We ran r2SCAN-L on LiSr$_2$NS in P4/mmm and found that its volume per atom is 20.6 Å^3/atom.
When Pd$_7$In in Fm-3m is calculated with DFT-r2SCAN, the volume per atom is 15.4 Å^3/atom.
When TiTaIrNi$_5$ in Pmm2 is calculated with PET-OMat-S (machine-learned potential), the volume per atom is 12.6 Å^3/atom.
We ran DFT-PBEsol on SrCuSeF in P4/nmm (+2% uniaxial deformation along [110]) and found that its volume per atom is 17.7 Å^3/atom. In the lab, unstrained SrCuSeF (P4/nmm) shows a volume of 18.25 Å³/atom (diffraction).
We ran DFT-PBEsol on ordered AlP$_{0.4}$As$_{0.6}$ in C2 and found that its volume per atom is 21.8 Å^3/atom.
When V$_3$NiO$_8$ in Cm is calculated with MACE-MPA-0 (machine-learned potential), the volume per atom is 12.0 Å^3/atom.
When Gd3Mg3CuAl2 in P-62m is calculated with DFT-r2SCAN, the volume per atom is 23.4 Å^3/atom.
We ran DFT-r2SCAN on Fe$_3$Pt$_4$Ag in P4/mmm and found that its volume per atom is 14.5 Å^3/atom.
We ran r2SCAN+U+rVV10 on FrNiI$_3$ in P6$_3$/mmc and found that its volume per atom is 37.8 Å^3/atom.
We ran DFT-PBEsol on RbNa$_2$YCl$_6$ in R3 and found that its volume per atom is 28.6 Å^3/atom.
When Li3FeO4 in P2/c is calculated with r2SCAN+U, the volume per atom is 8.2 Å^3/atom.
When BeSn$_2$N$_2$ in Pmc2$_1$ is calculated with r2SCAN+rVV10, the volume per atom is 15.2 Å^3/atom.